Computed values

formula & space group & case & functional & remark & result & measured \\
\hline
Rb2Bi2S3F2 & C2/m & - & r2SCAN+rVV10 & - & hole mass along the b-axis 0.72 m_0; effective mass of holes at 10° to the a-axis 0.79 m_0; m* of holes at 10° from the normal to (001) 3.8 m_0 & - \\
CdK$_{2}$O$_{4}$Pb & I$\bar{4}$2m, no. 121 & - & PBEsol & - & elastic stiffness coefficient c$_{11}$ 53.60 GPa; elastic stiffness coefficient c$_{12}$ 57.11 GPa; elastic stiffness coefficient c$_{13}$ 45.91 GPa; elastic stiffness coefficient c$_{33}$ 94.77 GPa; elastic stiffness coefficient c$_{44}$ 0.83 GPa & - \\
Ba$_{3}$N$_{6}$Si$_{2}$Sr$_{2}$ & C2/c, no. 15 & electron transport & r2SCAN + SOC & - & S at carrier concentration 1e+18 cm⁻³ and T = 300 K -413 uV/K; S at carrier concentration 1e+19 cm⁻³ and T = 300 K -222 uV/K; S at carrier concentration 1e+20 cm⁻³ and T = 300 K -73 uV/K & - \\
ZnCN2 & I-4m2 & - & LDA & - & lowest optical-branch frequency at the BZ center (negative for an imaginary mode) 187.3 cm⁻¹; mean high-frequency relative permittivity 3.792; direction-averaged n(0) 1.947; signed birefringence (n$_{ε}$ − n$_{ω}$) 0.679 & - \\
ordered CdS$_{0.75}$Te$_{0.25}$ & P$\bar{4}$m2, no. 115 & neutral S monovacancy ($\mathrm{V_{S}}$) (site 1 of 2), 32-atom cell, from the pure elements & PBEsol & - & formation enthalpy 2.81 eV & - \\
tristrontium tungstate & Cc, no. 9 & p-type carriers & r2SCAN + SOC & The holes are so heavy that they may hop rather than move in bands, which the calculation assumes & S at carrier concentration 1e+18 cm⁻³ and T = 900 K 830 uV/K; S at carrier concentration 1e+19 cm⁻³ and T = 900 K 632 uV/K; S at carrier concentration 1e+20 cm⁻³ and T = 900 K 433 uV/K; S at carrier concentration 1e+21 cm⁻³ and T = 900 K 238 uV/K & - \\
RuPtRhAl & F-43m & - & r2SCAN & without LO-TO splitting & highest-frequency Γ mode without LO–TO splitting 258 cm⁻¹ & - \\
InNi$_{2}$SbZr$_{2}$ & I$\bar{4}$2d, no. 122 & p-type carriers & HSE06 + SOC & - & S at carrier concentration 1e+18 cm⁻³ and T = 600 K 130 uV/K; S at carrier concentration 1e+19 cm⁻³ and T = 600 K 513 uV/K; S at carrier concentration 1e+20 cm⁻³ and T = 600 K 334 uV/K; S at carrier concentration 1e+21 cm⁻³ and T = 600 K 146 uV/K & - \\
ClNZn$_{2}$ & Pna2$_{1}$, no. 33 & - & r2SCAN & - & E$_{hull}$ 0.0 meV per atom; energy of cohesion 2.90 eV/atom; crystal density 4.44 g/cc & - \\
Ba$_{3}$O$_{6}$RhY & R$\bar{3}$c, no. 167 & - & HSE06 & - & calculated energy gap 3.86 eV & - \\
As$_{4}$Ga$_{2}$MgSn & I$\bar{4}$2m, no. 121 & - & r2SCAN+D3(BJ) & - & formation energy per atom -0.40 eV/atom & - \\
CMgNi$_{3}$ & Pm$\bar{3}$m, no. 221 & - & r2SCAN & - & d ln M/d ln V 1.95; bulk modulus (K) 188 GPa & bulk modulus 156.9 GPa (powder, synchrotron XRD in a diamond anvil cell to 32 GPa) \\
HfMoPdZr & F$\bar{4}$3m, no. 216 & - & r2SCAN & - & Pd 4d orbital occupancy per atom 9.1; mean energy of the filled palladium 4d states measured from the Fermi level -4.00 eV & - \\
SrSb & P63/mmc & - & r2SCAN+rVV10 & - & Sb 5s orbital occupancy per atom 1.8; mean energy of the filled antimony 5s states measured from the Fermi level -8.41 eV; Sb 5p orbital occupancy per atom 4.4; mean energy of the filled antimony 5p states measured from the Fermi level -1.47 eV & - \\
Pd$_{4}$Sc$_{2}$YZn & R$\bar{3}$m, no. 166 & (11$\bar{2}$0) surface, 11.4 Å film & HISS & - & DOS near E$_{F}$ (about ±0.2 eV) 0.565 states/eV per atom & - \\
AuCu3-type Ga$_{3}$Np & - & - & r2SCAN & - & ε$_{2}$^inter(0.5 eV) 82; ε$_{2}$^inter(0.75 eV) 51; ε$_{2}$^inter(1 eV) 35; ε$_{2}$^inter(1.25 eV) 35; ε$_{2}$^inter(1.5 eV) 31; ε$_{2}$^inter(2 eV) 36 & - \\